Al4 Ho1 Ni1 (space group #63) was studied in DFT-r2SCAN, where its ε2 at 3 eV excluding the intraband (Drude) term equals 18 and its ε2 at 5 eV excluding the intraband (Drude) term equals 8.1.
As2 Ca2 Rh3 (space group #12) was studied in DFT-r2SCAN, where its V/N equals 18.6 Å³/atom.
Cd2 Se3 Te1 Zn2 (space group #5) (-0.5% (001) biaxial strain) was studied in DFT-HSE06, where its theoretical electronic band gap equals 1.74 eV.
Within HSE06 + SOC, positive charge carriers (holes) in As1 Rh1 Ti1 (space group #216) is found to have a peak thermoelectric power factor per relaxation time at 300 K of 16 ×10¹⁰ W/(m K² s), a peak thermoelectric power factor per relaxation time at 600 K of 47 ×10¹⁰ W/(m K² s) and a peak thermoelectric power factor per relaxation time at 900 K of 86 ×10¹⁰ W/(m K² s).
Within DFT-r2SCAN, Ag5 Au1 (space group #65) (remark: metallic, and in good metals electrons carry most of the heat) is found to have a K/G of 3.76, a longitudinal sound velocity vL of 3.57 km/s, a transverse sound velocity of 1.58 km/s, a mean sound speed of 1.78 km/s, a T_Debye of 205 K and a minimum lattice thermal conductivity κ_min of 0.56 W/(m K).
Within DFT-r2SCAN, cubic inverse perovskite Ca3GeO (+2% (001) biaxial strain) is found to have a V/N of 21.7 Å³/atom. Experimentally, unstrained Ca3GeO (Pm-3m) has a volume of 21.14 Å³/atom (diffraction).
C4H6N2O (space group #43) was studied in r²SCAN+rVV10, where its V/N equals 8.8 Å³/atom. Experiment gives C4H6N2O (Fdd2) a volume of 9.45 Å³/atom (293 K, diffraction).
Cd2 Ge1 S4 (space group #121) was studied in r²SCAN0, where its theoretical direct band gap equals 4.128 eV.